Within DFT-r2SCAN, Sr3Pt4Zn7 (C2/m) is found to have a states at the Fermi level per eV per atom of its element (Sr 4d) of 0.51, a states at the Fermi level per eV per atom of its element (Pt 5d) of 0.20 and a states at the Fermi level per eV per atom of its element (Zn 3d) of 0.007. Within DFT-r2SCAN, BaZnBO3F (P-6) is found to have a volume of 13.6 Å³ per atom. As measured, it has a volume of 13.59 Å³/atom (diffraction).